Calculated properties

We ran HSE06 on C17H15BrN2O2 in P-1, No. 2 and found that its theoretical bandgap energy is 3.76 eV.
When Na2TlPbCl6 in R3, No. 146 is calculated with r2SCAN+rVV10, the Cl 3p orbital occupancy per atom is 5.5 and the centroid of the occupied Cl 3p PDOS (E_VBM = 0) is -2.56 eV.
We ran r2SCAN on the HfNb3O6(10-11) surface in R-3, No. 148 (top layer O, then O and HfNb) and found that its surface energy γ is 1.04 J m-2.
When Rh(111) on PtCoO2(11−20) is calculated with r2SCAN+rVV10, the separation work is 2.80 J m-2, the metal–substrate work of adhesion Wa (not exceeding 2σ_metal) is 2.80 J m-2, the equilibrium wetting angle θeq is 87 degrees and the equilibrium interface separation deq is 2.06 angstrom.
We ran r2SCAN on CaPd4Pt2 in I4/mmm and found that its average atomic basin volume of calcium from Bader analysis is 12.5 Å3, its average atomic basin volume of palladium from Bader analysis is 17.4 Å3 and its average atomic basin volume of platinum from Bader analysis is 18.1 Å3.
When Y2GeO5 in C2/c, No. 15 is calculated with r2SCAN, the Vzz at the Ge nucleus is 4.12 ×10²¹ V/m², the asymmetry parameter of the electric field gradient at Ge is 0.80, the magnitude of CQ(Ge) is 19.5 MHz and the highest-frequency Ge NQR line is 3.08 MHz.
When Na2Cr2As2H in I4/mmm is calculated with r2SCAN, the density of states at the Fermi energy is 0.11 per eV per atom.
When Rb2CaThO4 in P2/m, No. 10 (+1.2% equibiaxial strain in (010)) is calculated with r2SCAN, the lowest optical phonon frequency at Γ (imaginary shown as negative) is 47.31 cm^-1, the ε∞ (isotropic average) is 3.312 and the n_avg (long-wavelength limit, mean over directions) is 1.820.
We ran r2SCAN on Sc5Mg4Au in P4/mmm, No. 123 and found that its abs. cross section per particle volume (small sphere in water, 400–700 nm) is 24 μm²/μm³ and its abs. cross section per particle volume (small sphere in water, 700–1350 nm) is 7.5 μm²/μm³.
When Y2IrAgC in P4/mmm, No. 123 is calculated with r2SCAN, the ΔEf is -0.62 eV per atom.
When Sc2AlGe2 in P4/mbm, No. 127 is calculated with r2SCAN, the ε1 at 633 nm is 9.9 and the ε2 at 633 nm is 25.
We ran r2SCAN on Sr2Pd3Sn4Ge in P-4m2 and found that its Vzz at the Sr nucleus is -2.45 ×10²¹ V/m², its asymmetry parameter of the electric field gradient at Sr is 0.92, its magnitude of CQ(Sr) is 18.1 MHz, its highest-frequency Sr NQR line is 2.79 MHz, its Vzz at the Ge nucleus is -9.99 ×10²¹ V/m² and its asymmetry parameter of the electric field gradient at Ge is 0.00.
When RbSeF6 in R-3m is calculated with r2SCAN shifted to the HSE06 gap, the index of refraction at 589 nm for light polarized perpendicular to the c-axis is 1.29 and the index of refraction along c at a wavelength of 589 nm is 1.12.
When HgZnS2 in I-42d, No. 122 is calculated with r2SCAN, the basal-plane hole effective mass is 0.78 m_0 and the hole mass parallel to the c-axis is 0.72 m_0.
When Cu4ZnGe in Cmcm is calculated with r2SCAN, the Im ε_inter at ħω = 0.5 eV is 135, the Im ε_inter at ħω = 0.75 eV is 60, the Im ε_inter at ħω = 1 eV is 36, the Im ε_inter at ħω = 1.25 eV is 25, the Im ε_inter at ħω = 1.5 eV is 21 and the Im ε_inter at ħω = 2 eV is 14.
We ran r2SCAN+rVV10 on a-Ga19Ge14Te67 (remark: a learned potential made the glass; its conductivities tend to be high) and found that its minimum thermal conductivity κ_min at 300 K from the Cahill model is 0.27 W/mK, its high-temperature minimum thermal conductivity (Cahill model) is 0.27 W/mK, its longitudinal sound velocity is 2.42 km/s and its vT is 1.33 km/s.
When K4CuNp3O12 in I4/mmm, No. 139 is calculated with r2SCAN, the electron effective mass for density of states calculations is 4.2 m_0, the NC (300 K) is 2.2e+20 per cm³, the gap to the next-higher conduction band in the same spin channel is 0.91 eV, the spin splitting between the conduction band edges is 0.73 eV, the hole density-of-states effective mass is 18 m_0 and the Nv at 300 K is 2e+21 per cm³.
When As_{S} in Ba3Cr2S6 in R-3c, No. 167 (on 1 of 24 sublattice sites) is calculated with HLE16 (remark: not the ground state), the total spin magnetic moment of the cell is 25 Bohr magnetons and the maximum local spin moment is 3.774 Bohr magnetons.
We ran r2SCAN on Pt8SiB2 in C2/m and found that its ρλ product along the least favorable axis is 18.1 ×10⁻¹⁶ Ω m².
As measured, MnGaF5 (β, orthorhombic) has a density of 4.12 g/cm³ (297 K). We ran r2SCAN+U on MnGaF5 in C2/c, No. 15 and found that its energy above the convex hull is 10 meV atom⁻¹ and its density is 4.08 g/cm³.
We ran HSE06 on a nearest-neighbor Mg_{B}–H_{i} pair in c-BN and found that its binding energy Eb ((Mg_{B}-H_{i}) (q = +1) formed from Mg_{B} (q = 0) + H_{i} (q = +1), energy released on pairing) is 1.21 eV, its binding energy Eb ((Mg_{B}-H_{i}) (q = 0) formed from Mg_{B} (q = -1) + H_{i} (q = +1), energy released on pairing) is 1.82 eV and its binding energy Eb ((Mg_{B}-H_{i}) (q = -2) formed from Mg_{B} (q = -1) + H_{i} (q = -1), energy released on pairing) is 0.12 eV.
When Tm5Os4Ge10 in P4/mbm, No. 127 is calculated with r2SCAN, the Ge 4p orbital occupancy per atom is 2.8 and the mean energy of the filled germanium 4p states measured from the Fermi level is -3.40 eV.
When Ca3MgPt3 in Cmcm, No. 63 is calculated with r2SCAN, the Im ε_inter at ħω = 3 eV is 10 and the Im ε_inter at ħω = 5 eV is 5.5.
We ran r2SCAN on LaY2ScIn4 in R-3m, No. 166 and found that its volume is 26.7 Å3/atom.
We ran PBEsol on neutral V_{W} (next to 4 Mo and 4 W) in TaW2Mo in Pmmm, No. 47 (relative to the pure elements, supercell of 32 atoms) and found that its E_form is 4.70 eV.
We ran r2SCAN+rVV10 on the PtCoO2(01-12)/TaRuSb(110) interface (remark: this method failed a lab check: work of separation) and found that its ideal work of separation (W_sep) is 3.04 J m-2.
Experimentally, Ag2F5 (P-1) has a volume of 13.96 Å³/atom (diffraction). When Ag2F5 in P-1, No. 2 is calculated with r2SCAN, the volume is 13.9 Å3/atom.
We ran HSE06 on Au/GaAs junction, Au(001) on GaAs(001), with C_As at the interface (at a coverage of 1.56 × 10¹⁴ atoms cm⁻²) (remark: an idealized interface; the same calculation in r2SCAN failed its lab check on Si and Ge) and found that its interface segregation energy with respect to a bulk-like site in GaAs is -0.65 eV.
When the AlCrF6(01-12) surface in R-3, No. 148 (top layer F, then 2 F, from the bulk band edges) is calculated with r2SCAN+U, the conduction band minimum below the vacuum level is 5.91 eV.
We ran r2SCAN on Al3NPAs in P3m1, No. 156 (uniaxial [1-100] strain of -1%) and found that its ΔE vs. the undeformed cell is 0.558 meV atom⁻¹ and its uniaxial stress (tension positive) is -1.125 GPa.
When TmIn3(100) deposited on rhombohedral CuAlO2(01-12) is calculated with r2SCAN+rVV10 with HSE06 band edges (remark: this method failed a lab check: a barrier's change between two metals on one substrate; 4f levels left out), the ΦBn is 1.17 eV and the ΦBp is 2.32 eV.
When La2Ni3CuSb4 in P-4m2, No. 115 is calculated with r2SCAN, the volume is 20.5 Å3/atom.